First-principles data

Calculations on AsGe2Si in R-3m, rhombohedral (temperature: 300) with HSE06+D3 yield a four-phonon scattering fraction for heat-carrying phonons at 300 K (BTE, HSE06) of 9.1 % and a κ-weighted median phonon MFP (HSE06, BTE, 300 K) of 109.3 nm.
With r2SCAN meta-GGA, we obtain for AgF5Rb2 in P4/mmm, tetragonal (-1.5% uniaxial strain along [100], other dimensions held) a mean nearest-neighbour distance of 2.267 angstrom, a smallest first-neighbour distance of rubidium of 2.947 angstrom and a maximum distance from Rb to its first-shell neighbors of 3.032 angstrom.
Experimentally, unstrained CaF2 (Fm-3m) has a refractive index of 1.4 (approximate). Experimentally, unstrained CaF2 (fluorite, Fm-3m) has an electronic permittivity of 2.05 (300 K, FT-IR reflectivity and transmittance with Lorentz fit). Calculations on CaF2 in Fm-3m (+2% uniaxial strain along [110]) with r2SCAN meta-GGA yield a minimum optical phonon frequency ω_min at the Γ point (imaginary modes negative) of 242.0 1/cm, a relative permittivity ε_r (electronic contribution, averaged over directions) of 2.187 and a static refractive index n(0) averaged over directions of 1.479.
With r2SCAN+rVV10, we obtain for C7H3OClF2 in P-1 a VB1–VB2 splitting of 0.46 eV.
Calculations on PaHBr6 in P-1 with r2SCAN with spin–orbit coupling yield a VB spin splitting of 0.00 meV, a VB spin-splitting coefficient α of 0.00 eV Å, a SOC-induced conduction-band spin splitting of 0.00 meV and a spin-splitting strength α in the conduction band of 0.00 eV Å.
With r2SCAN meta-GGA, we obtain for BFeTi in P-62m, hexagonal a bulk modulus B_0 of 258 GPa.
With LDA+U, we obtain for F3NiO in C2/m, monoclinic (-2.4% uniaxial strain along [010], other dimensions held) a magnetic moment of 0.4 μB/atom.
With r2SCAN+rVV10, we obtain for Ba3CeMgS6 in R-3c an electron density-of-states effective mass of 36 m_0, an effective DOS N_c (T = 300 K) of 5.5e+21 cm^-3, an energy separation to the next conduction band of 0.00 eV, a hole effective mass m_p* of 1.9 m_0, a valence band DOS mass of 5.9 m_0 and a 300 K effective density of valence-band states N_V of 3.6e+20 cm^-3.
With WC, we obtain for Pb3S2Te4Zn3 in P4mm, tetragonal (remark: doubtful: it includes the strain energy of another functional's geometry) a ΔE_f of -0.2 eV/atom.
With r2SCAN+rVV10, we obtain for a cubic ScPd3(100)/fcc Cu(100) junction a work of separation of 3.37 J/m^2, a shortest film–substrate distance of 2.48 angstrom and a contact potential difference Φ(film) − Φ(substrate) of 0.186 eV.
With optB88-vdW, we obtain for L1₂-ordered AgPt3 (+1% uniaxial strain along [110]) (remark: doubtful) a density of states within about 0.2 eV of the Fermi energy of 0.979 states/eV per atom.
Calculations on La2S5Zr in Pnma, orthorhombic with r2SCAN meta-GGA yield a lattice vibrational free energy at 50 K of 35 meV atom⁻¹, a lattice vibrational free energy at 100 K of 32 meV atom⁻¹, a lattice vibrational free energy at 200 K of 16 meV atom⁻¹, a lattice vibrational free energy at 298 K of -11 meV atom⁻¹, a lattice vibrational free energy at 600 K of -135 meV atom⁻¹ and a lattice vibrational free energy at 1000 K of -359 meV atom⁻¹.
Calculations on Br3LiNa2 in Immm, orthorhombic with r2SCAN+rVV10 yield a cell volume per atom of 24 Å³ per atom.
Calculations on Tl2NiCl5 in I4mm with HSE06 hybrid DFT yield a calculated E_gap of 1.7 eV.
Calculations on CaFeSn in P4/nmm, tetragonal with DFT (PBEsol) yield a density of states within about 0.2 eV of the Fermi energy of 0.793 states/eV per atom, a DOS spin polarization near E_F of -16.49 %, a maximum site-projected spin moment of 2.424 μ_B, a magnetocrystalline anisotropy energy (MAE, easy axis positive) of -0.066 meV atom⁻¹, an E_MCA/V (easy axis positive) of -0.476 MJ/m³ and an orbital part of the moment on the most strongly magnetic element of 0.106 μ_B.
With r2SCAN+rVV10, we obtain for Cs2KSb in P63/mmc, hexagonal a zz component of the Cs electric-field-gradient tensor in its principal axis system of -4.20 ×10²¹ V/m², a (V_xx − V_yy)/V_zz at the Cs site of 0.00, a Cs quadrupolar coupling constant C_Q (absolute value) of 0.348 MHz, a highest zero-field quadrupole resonance frequency of the Cs nuclei of 0.075 MHz, a zz component of the K electric-field-gradient tensor in its principal axis system of 3.90 ×10²¹ V/m² and a (V_xx − V_yy)/V_zz at the K site of 0.00.
With HSE06 with spin–orbit coupling, we obtain for CuGaTe4Zn2 in I-42m, tetragonal a σ_a/τ (undoped, 900 K) of 0.00051 ×10¹⁸ per Ω m s and an undoped electrical conductivity over relaxation time along the c axis at 900 K of 0.00041 ×10¹⁸ per Ω m s.
With r2SCAN meta-GGA, we obtain for Ca2Cu4In3 in Cmce a Drude plasma energy ħΩ_p of 4.45 eV, a root-mean-square Fermi velocity of 6.27 ×10⁵ m/s, a bulk resistivity × electron mean free path of 16.5 ×10⁻¹⁶ Ω m², a lowest plasma frequency ω_p of 4.30 eV, a maximum plasma frequency of 4.59 eV and a best-axis ρλ of 16.1 ×10⁻¹⁶ Ω m².
With r2SCAN+rVV10, we obtain for Rb2ZrTe3 in P21/c a ρ_calc of 4.67 g/cm^3, an energy relative to the most stable decomposition products of -28 meV atom⁻¹ and a crystal binding energy relative to isolated atoms of 3.73 eV/atom.
Calculations on Mg2STe in P3m1, trigonal with HSE06 hybrid DFT yield a minimum optical phonon frequency ω_min at the Γ point (imaginary modes negative) of 32.33 1/cm.
Calculations on LaP2Rh3 in C2/m, monoclinic with r2SCAN meta-GGA yield a minimum rhodium–phosphorus bond distance d_min of 2.28 angstrom and a minimum lanthanum–phosphorus bond distance d_min of 2.99 angstrom.
With r2SCAN meta-GGA, we obtain for Cu2Ni3Si2 in R-3m, rhombohedral a zz component of the Cu electric-field-gradient tensor in its principal axis system of -3.16 ×10²¹ V/m², a (V_xx − V_yy)/V_zz at the Cu site of 0.00, a Cu quadrupolar coupling constant C_Q (absolute value) of 16.8 MHz, a highest zero-field quadrupole resonance frequency of the Cu nuclei of 8.42 MHz, a zz component of the Si electric-field-gradient tensor in its principal axis system of 4.44 ×10²¹ V/m² and a (V_xx − V_yy)/V_zz at the Si site of 0.00.
Calculations on C14H15BrO3 in P21, monoclinic with r2SCAN+rVV10 yield a hole mass 3° off the a-axis of 7.8 m_0 and a m_h* (∥ b) of 8.4 m_0.
Calculations on Ba3FeO5 in Fmmm, orthorhombic with r2SCAN+U yield a 5p orbital population per Ba atom (occupied states) of 5.9, a Ba 5p-band center vs. E_F (occupied states) of -11.43 eV, a 3d orbital population per Fe atom (occupied states) of 5.8, a Fe 3d-band center vs. E_F (occupied states) of -5.27 eV, a 2p orbital population per O atom (occupied states) of 5.2 and an O 2p-band center vs. E_F (occupied states) of -2.27 eV.